Simulation summary

- NaSi₂N₃ (space group Cmc2₁): HSE06 computed bandgap energy 5.81 eV
- MgZn3Se4 (space group I-42m): PBEsol computed bandgap energy 1.52 eV
- GaHfTa₂N₂ (space group P6₃/mmc): r²SCAN computed bandgap energy 0.00 eV
- NaYS2 (space group R-3m): PBEsol computed bandgap energy 2.15 eV [measured: NaYS2 (R-3m): band gap = 4.01 eV (doped, band edge in photoluminescence excitation)]
- cubic boron arsenide, (001) plane strained biaxially by +1.2%: PBE0@PBE computed bandgap energy 2.17 eV [measured: unstrained BAs (cubic (zinc blende), F-43m): band gap = 1.82 eV (single crystal, 300 K, UV-visible absorption)]
- boron nitride (BN) (space group P-6m2), atomically thin sheet, 3L: HSE06@PBE computed bandgap energy 5.77 eV [measured: BN (P-6m2): optical gap = 5.83 eV (film, 1 layer, UV-vis absorption)]
- CdSb₂O₆ (space group P-31m), start: r²SCAN: GW (G₀W₀@r2SCAN) computed bandgap energy 4.05 eV [measured: optical gap = 3.48 eV (at an unstated temperature, from a diffuse-reflectance Tauc plot, on a powder)]
- B3O3N (space group R32): HSE06 computed bandgap energy 5.94 eV
- Cs2AlF5 (space group P4/mmm): r²SCAN computed bandgap energy 6.62 eV
- M'-yttrium tantalate: r²SCAN computed bandgap energy 4.58 eV [measured: optical gap = 5.1 eV (at an unstated temperature, from absorption and luminescence, on a powder)]
- MnCoGa₄ (space group P4₂/mmc): r²SCAN computed bandgap energy 0.00 eV
- Bi₂ThO₄F₂ (space group I4/mmm): r²SCAN computed bandgap energy 3.07 eV
- zinc-blende GaAs (space group F-43m), +1.2% uniaxial strain along [110]: HSE06@PBE computed bandgap energy 1.14 eV [measured: unstrained GaAs (cubic, F-43m): band gap = 1.4 eV (298 K)]
- PbAlGeH (space group P3m1), lattice parameters set to BaAlGeH values: LDA computed bandgap energy 0.00 eV
- ordered Hf₀.₇₅Ti₀.₂₅N (space group P4/mmm): PBEsol computed bandgap energy 0.00 eV
- VO(BO₃) (space group P3): DD-r2SCANH computed bandgap energy 6.73 eV